HSE06 run on BaLa2Ag3 (No. 123) finished: bulk modulus B_0 = 38 GPa
r2SCAN run on Sc2Ru5SiB2 (P4/mbm) finished: bulk modulus B_0 = 240 GPa
HSE12 run on LaRu2Zn2C (No. 123) finished: bulk modulus B_0 = 157 GPa
r²SCAN+U run on SrFeTi(PO4)3 (R3c) finished: bulk modulus B_0 = 123 GPa
r2SCAN run on Ca3OSe2 (C2/c) finished: bulk modulus B_0 = 52 GPa
r2SCAN run on LiPd6In8 (R-3) finished: bulk modulus B_0 = 98 GPa
r2SCAN run on HfNbC2 (No. 141) finished: bulk modulus B_0 = 280 GPa
AM05, Reuss's bound, as under hydrostatic pressure run on dipotassium magnesium dicarbonate (K2Mg(CO3)2) (No. 166) finished: bulk modulus B_0 = 40 GPa; vs experiment: bulk modulus 57 GPa (single crystal, synchrotron single-crystal XRD in a diamond-anvil cell)